Simulation summary

Formula	Space group	Case	Functional	Remark	Result	expt.
Hf2Mn2Al	P4/mbm	-	r²SCAN	-	optical reflectivity R at 450 nm 51 %; optical reflectivity R at 550 nm 56 %; optical reflectivity R at 633 nm 57 %; optical reflectivity R at 650 nm 57 %	-
YSc3Ni4	R-3m	-	r²SCAN	-	stiffness coefficient c11 167 GPa; stiffness coefficient c12 74.5 GPa; stiffness coefficient c13 85.2 GPa; stiffness coefficient c33 88.5 GPa; stiffness coefficient c44 49.3 GPa; stiffness coefficient c14 1.3 GPa	-
SmYGeBr2	P3m1	-	r²SCAN+rVV10 shifted to the HSE06 gap	-	static refractive index n(0) 3.40; high-frequency relative permittivity 11.6; n(589 nm) 2.27; static electronic birefringence 0.999; birefringence value (Δn) at λ = 589 nm 1.209; photon energy at which the direct absorption coefficient reaches 1 μm⁻¹ 0.87 eV	-
Ru3Al2Si3	P-1	V on Ru's site, site 2i at 0.04 0.29 0.42, in the growth that favours it most	r²SCAN with HSE06 band edges	further charges may be stable	defect formation energy at the valence band maximum (q = -2) 1.17 eV; defect formation energy at the valence band maximum (q = -3) 1.49 eV	-
Ga4SbAs3	P-43m	carbon on the arsenic site, defect formation energy minimized over growth conditions	r²SCAN+rVV10 with HSE06 band edges	-	defect formation energy at the valence band maximum (q = 0) 2.06 eV; defect formation energy at the valence band maximum (q = -1) 2.09 eV	-
Li4Ba4BiSb3	I4mm	-	TPSSh	doubtful: it includes the strain energy of another functional's geometry	ΔE_mix vs. P4/nmm LiBaBi and P4/nmm LiBaSb -0.441 meV/atom	-
BeHF	I212121	(100) plane strained biaxially by -2%	PBEsol	-	lowest q = 0 optical phonon frequency ν_opt (minus sign if imaginary) 128.9 cm^-1; average ε∞ 2.205; orientationally averaged refractive index in the long-wavelength limit 1.485	-
Cs2CuSbO4 (1 0 1) surface	P21/m	-	r²SCAN	perhaps lowered by a distortion	E_surf 0.3 J/m2	-
MgMoN2	R-3m	-	PBEsol	-	cell volume per atom 10 Å^3/atom	MgMoN2 (P63/mmc): volume = 9.68 Å³/atom (298 K, diffraction)
Ba2SrAu6	P6/mmm	-	r²SCAN	-	intraband plasma frequency 4.29 eV; vF,rms 8.24 ×10⁵ m/s; product of resistivity and mean free path 22.7 ×10⁻¹⁶ Ω m²; lowest plasma frequency ωp 3.13 eV; ωp,max 4.76 eV; ρλ along the most favorable axis 19.0 ×10⁻¹⁶ Ω m²	-
YScSe3	Pnma	T = 300 K	r²SCAN	-	median phonon MFP for thermal transport 8.2 nm; κ-weighted median phonon speed 1.8 km/s; τ_median of heat-conducting phonons 4.9 ps	-
Tl2CaCuCl6	P4/mmm	-	r²SCAN+rVV10	-	formation energy from the elements -1.5 eV per atom	-